DFT results

- IrPt2Zn8 [Immm]: DFT (r2SCAN) energy above hull 16 meV/atom, cohesive energy 3.14 eV/atom, states at Fermi level 0.30 per eV per atom, unenhanced Sommerfeld coefficient 7.7 mJ/(mol K²), density 11.57 g/cm³, formation energy with spin-orbit coupling -0.372 eV/atom
- Co<sub>2</sub>NiAl<sub>9</sub> [Immm, #71]: DFT (r2SCAN) energy above hull 16 meV/atom, cohesive energy 4.24 eV/atom, states at Fermi level 0.29 per eV per atom, unenhanced Sommerfeld coefficient 8.2 mJ/(mol K²), density 4.07 g/cm³
- Li<sub>2</sub>MgHfO<sub>4</sub> [P-4m2, #115]: r²SCAN, harmonic, at constant volume harmonic heat capacity at 298 K by r2SCAN 152.0 J/(mol K)
- Co<sub>2</sub>NiPd [P2<sub>1</sub>/m, #11]: PBEsol+DMFT electronic heat capacity coefficient γ 97.52 mJ/(mol K²)
- Cs<sub>2</sub>Sn<sub>3</sub>Sb<sub>2</sub>S<sub>10</sub> [P2<sub>1</sub>/c, #14]: r²SCAN+rVV10 isochoric heat capacity (50 K) 150 J/(mol K), isochoric heat capacity (100 K) 258 J/(mol K), isochoric heat capacity (200 K) 359 J/(mol K), isochoric heat capacity (298 K) 391 J/(mol K), isochoric heat capacity (600 K) 415 J/(mol K), isochoric heat capacity (1000 K) 422 J/(mol K)
- MnAl<sub>2</sub>Te<sub>4</sub> [I-42m, #121]: r²SCAN+rVV10 vibrational entropy (50 K) 46.9 J/(mol K), vibrational entropy (100 K) 110.6 J/(mol K), vibrational entropy (200 K) 204.4 J/(mol K), vibrational entropy (298 K) 268.1 J/(mol K), vibrational entropy (600 K) 385.7 J/(mol K), vibrational entropy (1000 K) 473.9 J/(mol K)
- Ag<sub>9</sub>ZnAl<sub>2</sub> [P4/mmm, #123]: DFT (r2SCAN) energy above hull 44 meV/atom, cohesive energy 2.89 eV/atom, states at Fermi level 0.28 per eV per atom, unenhanced Sommerfeld coefficient 7.9 mJ/(mol K²), density 9.09 g/cm³
- V<sub>6</sub>AlSn [Pm-3, #200]: PBEsol+DMFT electronic heat capacity coefficient γ 63.496 mJ/(mol K²)
- Sc<sub>2</sub>Sn<sub>3</sub>Bi [I4<sub>1</sub>/amd, #141]: DFT (r2SCAN) energy above hull 82 meV/atom, cohesive energy 3.79 eV/atom, states at Fermi level 0.40 per eV per atom, unenhanced Sommerfeld coefficient 5.64 mJ/(mol K²), density 7.34 g/cm³, formation energy with spin-orbit coupling -0.428 eV/atom
- cubic ReO<sub>3</sub>: DFT (r2SCAN) energy above hull 0.0 meV/atom, cohesive energy 5.78 eV/atom, states at Fermi level 0.21 per eV per atom, unenhanced Sommerfeld coefficient 1.96 mJ/(mol K²), density 7.40 g/cm³, formation energy with spin-orbit coupling -1.752 eV/atom; vs experiment: Sommerfeld coefficient = 2.8 mJ/(mol K²) (below 4 K, by quasi-adiabatic calorimetry, on a single crystal), density = 7.4 g/cm³, formation enthalpy = -610.9 kJ/mol, or -1.583 eV/atom (cubic, 298 K)
- Y<sub>3</sub>SeO<sub>7</sub> [C222<sub>1</sub>, #20]: DFT (r2SCAN) energy above hull 118 meV/atom, cohesive energy 5.99 eV/atom, states at Fermi level 0.15 per eV per atom, unenhanced Sommerfeld coefficient 4.0 mJ/(mol K²), density 5.33 g/cm³
- Co8Al [I4/mmm]: PBEsol+DMFT electronic heat capacity coefficient γ 134.19 mJ/(mol K²)
- Pd3In [Pmm2], on the lattice of Pd3Ag: PBEsol+DMFT electronic heat capacity coefficient γ 3.664 mJ/(mol K²)
- TiFe2Cd [P4/mmm]: PBEsol+DMFT electronic heat capacity coefficient γ 69.08 mJ/(mol K²)
- Ti2TaVN2 [P4mm], -0.5% biaxial strain in the (100) plane: PBEsol+DMFT electronic heat capacity coefficient γ 10.008 mJ/(mol K²)
- Zr<sub>3</sub>Ru<sub>4</sub>Al [R-3m, #166]: DFT (r2SCAN) energy above hull 0.0 meV/atom, cohesive energy 6.48 eV/atom, states at Fermi level 0.38 per eV per atom, unenhanced Sommerfeld coefficient 7.12 mJ/(mol K²), density 8.96 g/cm³
- TiO [Pm, #6]: r²SCAN+U energy above hull 64 meV/atom, states at Fermi level 0.08 per eV per atom, unenhanced Sommerfeld coefficient 0.36 mJ/(mol K²), density 5.00 g/cm³; vs experiment: TiO (phase not stated): density = 4.888 g/cm³ (298 K)
- Ba4AgBi8 [Pmm2]: r²SCAN+rVV10 energy above hull 44 meV/atom, cohesive energy 3.21 eV/atom, states at Fermi level 0.30 per eV per atom, unenhanced Sommerfeld coefficient 9.2 mJ/(mol K²), density 8.44 g/cm³, formation energy with spin-orbit coupling -0.723 eV/atom
- MgIn<sub>3</sub>Ga<sub>4</sub> [C2/m, #12]: DFT (r2SCAN) energy above hull 105 meV/atom, cohesive energy 2.49 eV/atom, states at Fermi level 0.40 per eV per atom, unenhanced Sommerfeld coefficient 7.60 mJ/(mol K²), density 6.10 g/cm³
- Mg<sub>2</sub>MnIr<sub>5</sub>B<sub>2</sub> [P4/mbm, #127]: DFT (r2SCAN) energy above hull 0.0 meV/atom, cohesive energy 5.99 eV/atom, states at Fermi level 0.28 per eV per atom, unenhanced Sommerfeld coefficient 6.7 mJ/(mol K²), density 13.96 g/cm³, formation energy with spin-orbit coupling -0.509 eV/atom
- Se<sub>44</sub>Ge<sub>25</sub>Sb<sub>17</sub>As<sub>14</sub> glass: r²SCAN+rVV10 (remark: a learned potential made the glass) vibrational entropy at 300 K 4.93 k_B per atom, zero-point energy 25.8 meV/atom
- YSc<sub>6</sub>Te<sub>8</sub> [Fm-3m, #225]: r²SCAN+rVV10 energy above hull 47 meV/atom, cohesive energy 4.72 eV/atom, states at Fermi level 0.54 per eV per atom, unenhanced Sommerfeld coefficient 19.2 mJ/(mol K²), density 5.70 g/cm³, formation energy with spin-orbit coupling -1.399 eV/atom
- CaAu2Ga [P63/mmc]: DFT (r2SCAN) energy above hull 45 meV/atom, cohesive energy 3.58 eV/atom, states at Fermi level 0.36 per eV per atom, unenhanced Sommerfeld coefficient 3.44 mJ/(mol K²), density 10.18 g/cm³, formation energy with spin-orbit coupling -0.648 eV/atom
- La<sub>6</sub>Bi<sub>2</sub>SbSe<sub>3</sub> [C2/m, #12]: r²SCAN+rVV10 energy above hull 16 meV/atom, cohesive energy 5.26 eV/atom, states at Fermi level 0.46 per eV per atom, unenhanced Sommerfeld coefficient 13.2 mJ/(mol K²), density 6.99 g/cm³, formation energy with spin-orbit coupling -1.808 eV/atom
- Ni<sub>2</sub>Zn<sub>3</sub>Si [Fd-3m, #227]: DFT (r2SCAN) heat capacity at constant pressure at 300 K 143.4 J/(mol K), specific heat at 300 K 0.419 J/(g K), electrons part of heat capacity 1.2 J/(mol K)
- Ga<sub>2</sub>SeS<sub>2</sub> [Imm2, #44]: DFT (r2SCAN) isochoric heat capacity (50 K) 32.5 J/(mol K), isochoric heat capacity (100 K) 66.5 J/(mol K), isochoric heat capacity (200 K) 101.5 J/(mol K), isochoric heat capacity (298 K) 113.0 J/(mol K), isochoric heat capacity (600 K) 121.5 J/(mol K), isochoric heat capacity (1000 K) 123.5 J/(mol K)
- SiC [Pa-3, #205]: r²SCAN, harmonic, at constant volume harmonic heat capacity at 298 K by r2SCAN 28.8 J/(mol K); vs experiment: SiC (phase not stated): heat capacity = 27.6 J/(mol K) (mirror-blank material, density 3.13 g/cm3)
- ScNiCuAl [P-3m1, #164]: PBEsol+DMFT electronic heat capacity coefficient γ 6.052 mJ/(mol K²)
- LaFeAl<sub>9</sub> [P6<sub>3</sub>/mmc, #194]: DFT (r2SCAN) energy above hull 9 meV/atom, cohesive energy 3.98 eV/atom, states at Fermi level 0.43 per eV per atom, unenhanced Sommerfeld coefficient 11.2 mJ/(mol K²), density 3.78 g/cm³
- RuCo<sub>6</sub> [C2/m, #12], +0.5% biaxial strain in the (100) plane: PBEsol+DMFT electronic heat capacity coefficient γ 62.643 mJ/(mol K²)
- CaRhZn<sub>2</sub> [R3m, #160], on the lattice of CaAgZn2: PBEsol+DMFT electronic heat capacity coefficient γ 5.052 mJ/(mol K²)
- VCo<sub>2</sub>Sn<sub>3</sub> [Cmmm, #65]: PBEsol+DMFT electronic heat capacity coefficient γ 41.940 mJ/(mol K²)